[HSE06 with spin–orbit coupling] Pb3SnTe4 in Pm-3m, no. 221, valence-band holes: highest power factor over relaxation time (with a coefficient of at least 100 microvolt per K, 300 K) = 45 ×10¹⁰ W/(m K² s)
[DFT-r2SCAN] Li2O in P42/mnm: highest phonon frequency = 780 cm-1, highest longitudinal phonon frequency at gamma = 780 cm-1, mean phonon frequency = 429 cm-1, Debye temperature of the mean phonon frequency = 823 K, widest phonon gap = 0 cm-1, zero point energy = 79.8 meV/atom
[DFT-r2SCAN] (001) tetragonal NbRu surface, top layer half a plane of Ru, then Nb: work function = 3.88 eV
[DFT (LDA)] MgCd3Te2S2 in Fmm2, no. 42 (remark: doubtful: it includes the strain energy of another functional's geometry): formation energy = -0.62 eV/atom
[r²SCAN+rVV10] CuTe2 in Pnnm: computed band gap with spin-orbit coupling = 0.00 eV; vs expt.: CuTe2 (Pa-3): band gap = 0 eV (a metal, no gap)
[r²SCAN+rVV10] CuNiS4 in C2/c, no. 15: field gradient Vzz (Cu) = 1.91 ×10²¹ V/m², field gradient's asymmetry (Cu) = 0.90, quadrupole coupling size (Cu) = 10.2 MHz, highest NQR line (Cu) = 5.73 MHz, field gradient Vzz (Ni) = -12.4 ×10²¹ V/m², field gradient's asymmetry (Ni) = 0.19
[DFT-PBEsol] TlGeP in P3m1, no. 156: reflectance at 589 nm = 42.71 %, refractive index at 589 nm = 3.640, extinction coefficient at 589 nm = 1.971, refractive index at 193 nm = 0.921, extinction coefficient at 193 nm = 2.317
[r²SCAN+U+rVV10] RbTl2MnBr6 in P1, no. 1: net magnetic moment = 0.40 μB/atom